{"compound": "Sc3Ru2Ga", "space_group": "P4/mmm", "system": "-1% biaxial strain in the (001) plane", "method": "DFT (LDA)", "D(E) averaged from about 0.2 eV below to about 0.2 eV above E_F [states/eV per atom]": 0.502}
{"compound": "Co4Pd6Pt4Be", "space_group": "I4/mmm", "system": "double counting: fixed, bands: r2scan, kelvin: 600", "method": "r2SCAN+DMFT at 600 K with a fixed double counting, paramagnetic", "energy gap from paramagnetic DMFT [eV]": 0.0, "DMFT long-time local moment along one axis in the paramagnetic state, maximum over sites [μB]": 0.91, "largest equal-time local moment along one axis in DMFT [μB]": 1.66}
{"compound": "La4Fe3Ru", "space_group": "R-3m", "system": "double counting: fixed, bands: r2scan, kelvin: 600", "method": "r2SCAN+DMFT at 600 K with a fixed double counting, paramagnetic", "energy gap from paramagnetic DMFT [eV]": 0.0, "DMFT long-time local moment along one axis in the paramagnetic state, maximum over sites [μB]": 1.13, "largest equal-time local moment along one axis in DMFT [μB]": 2.08}
{"compound": "SrCuSn", "space_group": "P-6m2", "method": "DFT (r2SCAN)", "ħω_p [eV]": 4.59, "√⟨v_F²⟩ [×10⁵ m/s]": 7.13, "product of resistivity and mean free path [×10⁻¹⁶ Ω m²]": 17.3, "lowest plasma frequency ω_p [eV]": 4.17, "plasma frequency along the direction where it is highest [eV]": 5.33, "resistivity × MFP along the best axis [×10⁻¹⁶ Ω m²]": 12.4}
{"compound": "MnInO3", "space_group": "P63cm", "method": "r2SCAN+U and HSE06", "high-frequency dielectric constant ε_∞": 4.90, "phonon contribution to the static permittivity": 11.1, "real part of the refractive index": 2.21, "refractive index anisotropy (Δn)": 0.105, "below-gap reflectance": 0.143, "α_e [Å³ per formula unit]": 7.82}
{"compound": "K2Tl3InI6", "space_group": "C2", "method": "hybrid DFT (HSE06)", "lowest zone-center optical phonon frequency (negative if imaginary) [cm-1]": 25.25}
{"compound": "Mg3PN", "space_group": "Pnma", "method": "DFT (r2SCAN)", "energy above the convex hull [meV/atom]": 0.0, "cohesion energy [eV/atom]": 3.55, "theoretical density [g/cm^3]": 2.72}
{"compound": "Np", "space_group": "P4/nmm", "method": "DFT (r2SCAN)", "atomic volume [Å3/atom]": 18.1, "experiment": "Np (Pnma): volume = 19.22 Å³/atom (diffraction)"}
{"compound": "Co3Pd5Ni2", "space_group": "P3m1", "system": "Rh substituting for Co (site 2 of 3), 16.7% Rh", "method": "DFT (PBEsol)", "unit cell dimension a [Å]": 2.655, "c [Å]": 21.13, "average of the 12 shortest interatomic distances from the doping site [Å]": 2.653, "change in average atomic volume [%]": 1.232}
{"compound": "Rh5Cu2", "space_group": "Immm", "method": "DFT (r2SCAN)", "theoretical energy band gap [eV]": 0.00}
{"compound": "Zn2GaPN4", "space_group": "I-4", "system": "Si substituting for Ga (Si_Ga), in equilibrium with the phases into which the crystal would decompose", "method": "r2SCAN with HSE06 band edges", "formation energy with the Fermi level at midgap [eV]": 0.25}
{"compound": "PdGaCrO6", "space_group": "P42nm", "method": "DFT (r2SCAN)", "ratio of bulk modulus to shear modulus": 2.31, "compressional wave velocity [km s⁻¹]": 7.81, "transverse wave speed c_T [km s⁻¹]": 4.09, "average sound speed v_avg [km s⁻¹]": 4.58, "θ_D [K]": 634, "κ_L,min [W/m·K]": 1.9}